Simulation summary

D019 Ti3Ga / PET-OMAD-S (machine-learned potential) / formation energy: -0.35 eV per atom
thallium tin fluoride (Tl2SnF6) in #225 / r2SCAN meta-GGA / formation energy: -2.43 eV per atom
francium nickel chloride (Fr3NiCl5) in #12 / r2SCAN+U / formation energy: -1.79 eV per atom
calcium beryllium phosphide (CaBe2P2) in #164 / optB88-vdW / formation energy: -0.86 eV per atom
ordered HfSe1.25Te0.75 in #8 / optB86b-vdW (remark: doubtful: it includes the strain energy of another functional's geometry) / formation energy: -1.14 eV per atom
NaHf4IrBi2 in I4/mcm / r2SCAN meta-GGA / formation energy: -0.40 eV per atom
Hf4NiPt in P4/nbm / DFT (PBE) / formation energy: -0.55 eV per atom
cubic YHO in F-43m / r2SCAN meta-GGA / formation energy: -2.50 eV per atom
copper iron tin sulfide (Cu2FeSnS4) in #121 / DFT (PBE) / formation energy: -0.35 eV per atom [measured: formation enthalpy = -417.3 kJ/mol (298.15 K, calorimetry of reaction from binary sulfides)]
lutetium beryllium tantalum oxide (LuBeTaO5) in #15 / r2SCANh / formation energy: -3.29 eV per atom
intermetallic BaHg2Tl2 in #136 / r2SCAN meta-GGA / formation energy: -0.39 eV per atom
Ra2BiAcO6 in Fm-3m / r2SCAN+rVV10 / formation energy: -2.56 eV per atom
U2O2Cl5 in C2/m / r2SCAN meta-GGA / formation energy: -2.60 eV per atom [measured: U2O2Cl5 (phase not stated): formation enthalpy = -2.5305 eV/atom (single crystal, 298.15 K, solution calorimetry)]
potassium thorium sulfide (K2ThS3) in #12 / r2SCAN+rVV10 / formation energy: -1.99 eV per atom
AlSiCN in #160 / r2SCAN meta-GGA / formation energy: -0.93 eV per atom
cesium magnesium bismuth telluride (CsMg2BiTe) in #107 / r2SCAN+rVV10 / formation energy: -0.87 eV per atom